{"compound": "Mn3Sn", "space_group": "P63/mmc", "experiment": "ordered moment 2.54 μB (single crystal, for Mn, single-crystal neutron diffraction at 300 K)", "method": "PBE", "maximum local moment m_max [μB]": 2.57, "saturation magnetisation μ_0M_s [T]": 0.00, "unsigned degree of spin polarisation at EF [%]": 0.0, "E(lowest non-FM order) − E(FM) [meV per magnetic atom]": -54}
{"compound": "Cr5Na3O8", "space_group": "P6_3/mmc, #194", "method": "r2SCAN+U", "remark": "the magnetic order is undecided", "maximum local moment m_max [μB]": 2.98, "saturation magnetisation μ_0M_s [T]": 0.00, "unsigned degree of spin polarisation at EF [%]": 0.0}
{"compound": "gamma-FeH2Ti", "space_group": "Cmmm, #65", "method": "r²SCAN", "maximum local moment m_max [μB]": 1.71, "saturation magnetisation μ_0M_s [T]": 0.00, "unsigned degree of spin polarisation at EF [%]": 0.0, "E(lowest non-FM order) − E(FM) [meV per magnetic atom]": -108}
{"compound": "MnNaNi2P2", "space_group": "P-3m1, #164", "method": "r²SCAN", "maximum local moment m_max [μB]": 3.50, "saturation magnetisation μ_0M_s [T]": 0.00, "unsigned degree of spin polarisation at EF [%]": 0.0, "E(lowest non-FM order) − E(FM) [meV per magnetic atom]": -8}
{"compound": "Cl6CrNb", "space_group": "C2/m, #12", "method": "r2SCAN+U+rVV10", "remark": "the magnetic order is undecided", "maximum local moment m_max [μB]": 3.36, "saturation magnetisation μ_0M_s [T]": 0.17, "E(lowest non-FM order) − E(FM) [meV per magnetic atom]": -0.1}
{"compound": "F3Gd", "space_group": "Fm-3m, #225", "experiment": "F3Gd (Pnma): saturation moment per atom 1.75 μB (powder, 2 K, VSM magnetometry)", "method": "r²SCAN", "remark": "the magnetic order is undecided", "maximum local moment m_max [μB]": 6.91, "saturation magnetisation μ_0M_s [T]": 1.86, "E(lowest non-FM order) − E(FM) [meV per magnetic atom]": 0.0}
{"compound": "Nb4O11Sr3Ti2", "space_group": "P4/mmm, #123", "method": "r²SCAN", "maximum local moment m_max [μB]": 0.25, "saturation magnetisation μ_0M_s [T]": 0.06, "unsigned degree of spin polarisation at EF [%]": 7, "E(lowest non-FM order) − E(FM) [meV per magnetic atom]": 26}
{"compound": "CuKMn3P3", "space_group": "Pmmn, #59", "method": "r²SCAN", "maximum local moment m_max [μB]": 3.68, "saturation magnetisation μ_0M_s [T]": 0.00, "unsigned degree of spin polarisation at EF [%]": 0.0, "E(lowest non-FM order) − E(FM) [meV per magnetic atom]": -391}
{"compound": "Ba2SrCu3O6", "space_group": "C2/m", "method": "HSE06", "maximum local moment m_max [μB]": 0.64, "saturation magnetisation μ_0M_s [T]": 0.00, "E(lowest non-FM order) − E(FM) [meV per magnetic atom]": -978}
{"compound": "CoLi2NiO4", "space_group": "Imma, #74", "method": "r²SCAN", "remark": "the magnetic order is undecided", "maximum local moment m_max [μB]": 0.93, "saturation magnetisation μ_0M_s [T]": 0.18, "unsigned degree of spin polarisation at EF [%]": 100, "E(lowest non-FM order) − E(FM) [meV per magnetic atom]": 2.4}
{"compound": "Cr5O8", "space_group": "R-3m, #166", "method": "r²SCAN", "maximum local moment m_max [μB]": 2.41, "saturation magnetisation μ_0M_s [T]": 0.17, "unsigned degree of spin polarisation at EF [%]": 100, "E(lowest non-FM order) − E(FM) [meV per magnetic atom]": -76}
{"compound": "Gd6IrAg2", "space_group": "P-62m", "method": "r²SCAN", "maximum local moment m_max [μB]": 7.52, "saturation magnetisation μ_0M_s [T]": 2.32, "unsigned degree of spin polarisation at EF [%]": 62, "E(lowest non-FM order) − E(FM) [meV per magnetic atom]": 43}
{"compound": "Ba2FeNbO6", "space_group": "Fm-3m, #225", "method": "r²SCAN", "maximum local moment m_max [μB]": 3.95, "saturation magnetisation μ_0M_s [T]": 0.00, "E(lowest non-FM order) − E(FM) [meV per magnetic atom]": -32}
{"compound": "Fe3Li3Mn2O8", "space_group": "P2, #3", "method": "r²SCAN", "remark": "the magnetic order is undecided", "maximum local moment m_max [μB]": 3.98, "saturation magnetisation μ_0M_s [T]": 0.00}
{"compound": "CuMn", "space_group": "P4/mmm, #123", "method": "r²SCAN", "maximum local moment m_max [μB]": 3.92, "saturation magnetisation μ_0M_s [T]": 0.00, "unsigned degree of spin polarisation at EF [%]": 0.0, "E(lowest non-FM order) − E(FM) [meV per magnetic atom]": -19}
{"compound": "BaFeO4", "space_group": "I4_1/amd, #141", "method": "PBE", "maximum local moment m_max [μB]": 1.14, "saturation magnetisation μ_0M_s [T]": 0.00, "E(lowest non-FM order) − E(FM) [meV per magnetic atom]": -17}